formula  space group  system  observed  functional  remark  result
Cu<sub>2</sub>CoSnS<sub>4</sub>  I-42m, tetragonal  -  -  r2SCAN  not the ground state  min. optical phonon freq. at Γ (imag. as negative) 81.28 cm^-1
KGaSnS4  I-4  -  -  r2SCAN  -  min. optical phonon freq. at Γ (imag. as negative) 71.92 cm^-1; mean electronic dielectric constant ε<sub>∞</sub> 4.405; directionally averaged long-wavelength refractive index 2.099; n<sub>e</sub> − n<sub>o</sub> -0.052
ordered PbCdS<sub>1.5</sub>Se<sub>0.5</sub>  R-3m, rhombohedral  -  -  PBEsol  -  min. optical phonon freq. at Γ (imag. as negative) 47.48 cm^-1
CaCuF4  P21/c  -  -  PBEsol  -  min. optical phonon freq. at Γ (imag. as negative) 47.46 cm^-1
TaRu<sub>3</sub>Co<sub>2</sub>  P-6m2, hexagonal  -  -  SevenNet-0 (machine-learned potential)  -  min. optical phonon freq. at Γ (imag. as negative) 32.88 cm^-1
BaZn4Ge2Si  P4/mmm  -  -  PBEsol  -  min. optical phonon freq. at Γ (imag. as negative) 40.72 cm^-1; ρ<sub>ab</sub> (phonon-limited, 300 K) 29.82 μΩ-cm; phonon resistivity ρ<sub>ph</sub> parallel to c at T = 300 K 38.99 μΩ-cm; electron-phonon interaction constant lambda 0.448; conduction-electron mean free path at 300 K 7.570 nm
Si  P2<sub>1</sub>/m, monoclinic  -  -  PBEsol  -  min. optical phonon freq. at Γ (imag. as negative) 62.96 cm^-1
ordered Cd<sub>0.75</sub>Hg<sub>0.25</sub>Te  P3m1, trigonal  -  -  r2SCAN  -  min. optical phonon freq. at Γ (imag. as negative) 19.84 cm^-1; isotropic average of the lattice thermal conductivity tensor at 300 K 1.882 W m⁻¹ K⁻¹; in-plane (⊥ c) lattice thermal conductivity at 300 K 2.005 W m⁻¹ K⁻¹; lattice contribution to the c-axis thermal conductivity at 300 K 1.636 W m⁻¹ K⁻¹; average κ<sub>L</sub> at 300 K (isotopically pure) 1.896 W m⁻¹ K⁻¹
Ti5Fe4Au  P4/mmm  -  -  PBEsol  -  min. optical phonon freq. at Γ (imag. as negative) 47.30 cm^-1
ordered CdGeP<sub>0.5</sub>As<sub>1.5</sub>  C2, monoclinic  -  -  PBEsol  -  min. optical phonon freq. at Γ (imag. as negative) 45.12 cm^-1
Sn<sub>6</sub>S<sub>5</sub>Se  P-3m1, trigonal  -  -  r2SCAN  -  min. optical phonon freq. at Γ (imag. as negative) -69.27 cm^-1
Zn<sub>3</sub>Ga<sub>3</sub>Si<sub>2</sub>TaO<sub>14</sub>  P321, trigonal  -  -  r2SCAN+D3(BJ)  -  min. optical phonon freq. at Γ (imag. as negative) -102.5 cm^-1; mean electronic dielectric constant ε<sub>∞</sub> 3.711; directionally averaged long-wavelength refractive index 1.927; n<sub>e</sub> − n<sub>o</sub> 0.058
AgSbO<sub>3</sub>  C2/m, monoclinic  -  -  PBEsol  -  min. optical phonon freq. at Γ (imag. as negative) 60.51 cm^-1
BaPbWO<sub>6</sub>  P312, trigonal  at 4 GPa  -  r2SCAN  -  min. optical phonon freq. at Γ (imag. as negative) 18.34 cm^-1; mean electronic dielectric constant ε<sub>∞</sub> 4.596; directionally averaged long-wavelength refractive index 2.144
LaY<sub>3</sub>Sb<sub>2</sub>Se<sub>2</sub>  Pm, monoclinic  -1.5% biaxial strain in the (100) plane  -  r2SCAN  -  min. optical phonon freq. at Γ (imag. as negative) 66.74 cm^-1
Al<sub>5</sub>N<sub>2</sub>AsSb<sub>2</sub>  R3m, rhombohedral  -  -  r2SCAN  doubtful: it relaxed to a cell whose proportions differ from the given one's by over 8%  min. optical phonon freq. at Γ (imag. as negative) 38.69 cm^-1
MgCd<sub>3</sub>Hg<sub>2</sub>S<sub>6</sub>  P3m1, trigonal  +1.6% uniaxial strain along [11-20], other dimensions held  -  PBEsol  -  min. optical phonon freq. at Γ (imag. as negative) 22.20 cm^-1
MoSi2-type Au2Al  I4/mmm  -  -  r2SCAN  -  min. optical phonon freq. at Γ (imag. as negative) 86.25 cm^-1
Sr<sub>4</sub>PtAu  P4/mmm, tetragonal  -  -  PBEsol  -  min. optical phonon freq. at Γ (imag. as negative) 40.46 cm^-1; ρ<sub>ab</sub> (phonon-limited, 300 K) 34.01 μΩ-cm; phonon resistivity ρ<sub>ph</sub> parallel to c at T = 300 K 32.16 μΩ-cm; electron-phonon interaction constant lambda 0.363; conduction-electron mean free path at 300 K 8.606 nm
KBrCl<sub>2</sub>  R-3m, rhombohedral  -  -  r2SCAN  -  min. optical phonon freq. at Γ (imag. as negative) 59.97 cm^-1
ilmenite CdSnO<sub>3</sub>  R-3, rhombohedral  +1.5% uniaxial strain along [11-20]  -  PBEsol  -  min. optical phonon freq. at Γ (imag. as negative) 101.8 cm^-1
NaAgTe  P6<sub>3</sub>/mmc, hexagonal  -  -  WC  -  min. optical phonon freq. at Γ (imag. as negative) -38.12 cm^-1
TaPd  P4/nmm, tetragonal  +1.6% uniaxial strain along [100], other dimensions held  -  PBEsol  -  min. optical phonon freq. at Γ (imag. as negative) 129.7 cm^-1
Mo2C  R-3m  -  Mo2C (Pbcn): electron–phonon coupling constant = 0.51 (polycrystal, by McMillan's formula, inverted McMillan formula); Mo2C (hexagonal, P63/mmc): resistivity = 71 μΩ cm, resistivity = 41 μΩ cm (single crystal, along c, approximate, annealed at 2200 C for 4 h)  PBEsol  -  min. optical phonon freq. at Γ (imag. as negative) 165.5 cm^-1; ρ<sub>ab</sub> (phonon-limited, 300 K) 11.28 μΩ-cm; phonon resistivity ρ<sub>ph</sub> parallel to c at T = 300 K 16.19 μΩ-cm; electron-phonon interaction constant lambda 0.457; conduction-electron mean free path at 300 K 6.551 nm